La2NiAg [R3m, No. 160]; PET-OMat-S (machine-learned potential) (remark: without LO-TO splitting); highest Γ-point phonon frequency 139 cm-1
Zr3O3N2 [Cm]; r2SCAN meta-GGA (remark: without LO-TO splitting); highest Γ-point phonon frequency 728 cm-1
Ta3CN2 [Amm2, No. 38]; PET-OMat-S (machine-learned potential) (remark: without LO-TO splitting); highest Γ-point phonon frequency 727 cm-1
yttrium oxide carbodiimide [P-3m1, No. 164]; r2SCAN meta-GGA (remark: without LO-TO splitting); highest Γ-point phonon frequency 2135 cm-1
TlBiCl6 [P312, No. 149]; SevenNet-0+D3(BJ) (machine-learned potential) (remark: without LO-TO splitting); highest Γ-point phonon frequency 244 cm-1
CdZn3Te4 [P-43m]; r²SCAN+rVV10 (remark: without LO-TO splitting); highest Γ-point phonon frequency 177 cm-1
MgYSn2 [I4/mmm, No. 139]; r2SCAN meta-GGA (remark: without LO-TO splitting); highest Γ-point phonon frequency 228 cm-1
Nb3Ag2 [I4/mmm]; PET-MAD-S 1.6 (machine-learned potential) (remark: without LO-TO splitting); highest Γ-point phonon frequency 213 cm-1
Pt7Au [Fm-3m]; r2SCAN meta-GGA (remark: without LO-TO splitting); highest Γ-point phonon frequency 194 cm-1
Ba2Ca2Au4As3P [Cm, No. 8]; PET-MAD-S 1.6 (machine-learned potential) (remark: without LO-TO splitting); highest Γ-point phonon frequency 245 cm-1
TaPd2 [I4/mmm, No. 139]; MACE-MPA-0 (machine-learned potential) (remark: without LO-TO splitting); highest Γ-point phonon frequency 209 cm-1
Li2Zn4W4SiO16F6 [C2/m, No. 12]; r²SCANh (remark: without LO-TO splitting); highest Γ-point phonon frequency 941 cm-1
CrMo4 [R-3m]; PET-OMat-S (machine-learned potential) (remark: without LO-TO splitting); highest Γ-point phonon frequency 234 cm-1
alpha-SrSiO3 [C2/c], +0.8% biaxial strain in the (100) plane; DFT (PBEsol) (remark: without LO-TO splitting); highest Γ-point phonon frequency 1115 cm-1
Ga2Se2Te [I4_1md, No. 109], +0.5% axial strain in the [001] direction; r2SCAN meta-GGA (remark: without LO-TO splitting); highest Γ-point phonon frequency 285 cm-1
zircon scandium orthovanadate, 6 GPa; DFT (PBEsol) (remark: without LO-TO splitting); highest Γ-point phonon frequency 956 cm-1; vs expt.: ScVO4 (I41/amd) at ambient pressure: highest zone-centre phonon 914.2 cm⁻¹ (powder, Raman)
MgGe2Te3 [Immm, No. 71]; r²SCAN+rVV10 (remark: has imaginary modes; without LO-TO splitting); highest Γ-point phonon frequency 192 cm-1
MoPtAgAl [F-43m, No. 216]; PET-OMat-S (machine-learned potential) (remark: without LO-TO splitting); highest Γ-point phonon frequency 228 cm-1
double perovskite Ca2MnWO6; r²SCAN+U (remark: without LO-TO splitting); highest Γ-point phonon frequency 799 cm-1
B2 VRu [Pm-3m, No. 221], -1.5% biaxial strain parallel to (110); DFT (PBEsol) (remark: without LO-TO splitting); highest Γ-point phonon frequency 113 cm-1
Nb2CrZn [P4/mmm, No. 123], lattice fixed to that of Nb2MoZn; PET-OMat-S (machine-learned potential) (remark: without LO-TO splitting); highest Γ-point phonon frequency 247 cm-1
Na2SnBrI3 [I4mm]; PET-OMat-S (machine-learned potential) (remark: without LO-TO splitting); highest Γ-point phonon frequency 180 cm-1
Ta2Pt [I4/mmm]; AM05 (remark: without LO-TO splitting); highest Γ-point phonon frequency 181 cm-1
CdSrCrSnO6 [F-43m, No. 216]; MACE-MPA-0 (machine-learned potential) (remark: without LO-TO splitting); highest Γ-point phonon frequency 743 cm-1